orthorhombic SrRuO3: theory against experiment

Shear modulus. Calculations give 80 GPa with DFT-PBEsol and 77.3 GPa with DFT-r2SCAN. Experiment gives 60.1 GPa (sound velocities).

Density. Calculations give 6.33 g/cm³ with DFT-PBE, 6.627 g/cm³ with DFT-PBEsol and 6.48 g/cm³ with DFT-r2SCAN. In the lab it is 6.484 g/cm³ (orthorhombic) and 6518 kg/m³, or 6.518 g/cm³ (orthorhombic perovskite).

Bulk modulus. Calculations give 123 GPa with DFT-r2SCAN and 144 GPa with DFT-PBEsol. Measurements give 192 GPa (orthorhombic perovskite, powder, 300 K, high-pressure XRD equation of state), 171.5 GPa (polycrystal, speeds of sound) and 171.7 GPa (polycrystal, 97% dense, ultrasonic pulse-echo).

Young's modulus. Calculations give 202 GPa with DFT-PBEsol and 205 GPa with DFT-r2SCAN. In the lab it is 161 GPa (sound velocities).

Thermal expansion at 300 K. Calculations give 8.3 10⁻⁶/K with DFT-r2SCAN. Experiment gives 10.3 10⁻⁶/K (mean coefficient, undoped, dilatometry and HT-XRD).

Net moment. Calculations give 0.396 μB/atom with DFT-PBE, 0.367 μB/atom with vdW-DF-cx, 0.4 μB/atom with DFT-HSE06, 0.4 μB/atom with DFT-r2SCAN, 0.376 μB/atom with DFT-PBEsol and 0.4 μB/atom with HSE03. Experiment gives 0.32 μB (saturation moment per atom, orthorhombic perovskite, single crystal, magnetization).

Band gap. Calculations give 0.00 eV with DFT-HSE06, 0.00 eV with DFT (LDA), 0.00 eV with WC, 0.00 eV with DFT-r2SCAN, 0.00 eV with TM, 0.00 eV with DFT-PBE, 0.00 eV with vdW-DF-cx, 0.00 eV with PBEsol+DMFT, 0.00 eV with PBE+D2, 0.00 eV with TPSS, 0.00 eV with DFT-PBEsol, 0.00 eV with HSE03, 0.00 eV with PBE+rVV10L and 0.00 eV with rMS-RPBEl. Experiment gives 0 eV (a metal, no gap).